Ag1 F8 Sr2 (Immm) by r2SCAN shifted to the HSE06 gap => refractive index na at 589 nm 1.65, refractive index along the b axis at 589 nm 2.16, nc(589 nm) 2.11
monolayer SnSe on Re(0001) by r2SCAN+rVV10 (remark: the sheet didn't stay whole) => work per unit area to rigidly separate the interface 3.042 J/m^2, interlayer spacing at the contact 2.466 Å, work function Φ of the contact 5.021 eV, ΔE_vac on adding the sheet -0.580 eV
zircon-type thulium orthophosphate by r2SCAN+rVV10 => bulk elastic modulus 171 GPa [experiment: bulk modulus 144 GPa (zircon, 300 K, high-pressure XRD)]
Bi1 O3 Sr1 (C2/c), vacant O site, site (0.18, 0.03, 0.37), multiplicity 8, Wyckoff letter f by DD-RSH-CAM (remark: further charges may be stable) => transition level (+2/0) above Ev 0.61 eV, transition level (+2/0) below Ec 1.13 eV, transition level (0/−2) above Ev 1.28 eV, transition level (0/−2) below Ec 0.46 eV
Pt2 Rh1 Sn3 Y3 (P-62m) by r2SCAN => unscreened intraband plasma energy 3.65 eV, minimum unscreened plasma energy over polarizations 2.70 eV, energy of the lowest-lying plasmon 14.75 eV, solar absorptivity of the opaque material 51 %, visible light transmittance of a 10 nm film 24 %, width of the hyperbolic frequency range 0.02 eV
Hg1 P4 Sn2 Zn1 (I-4) by PET-OMAD-S (machine-learned potential) => lowest optical phonon frequency at Γ (imaginary shown as negative) 54.38 cm^-1
Fe6 Ga6 Ho1 (Immm) by r2SCAN => ΔEf -0.3 eV atom⁻¹
Na1 O2 Sc1 (I4_1/amd) by HSE06 => calculated Eg 5.3 eV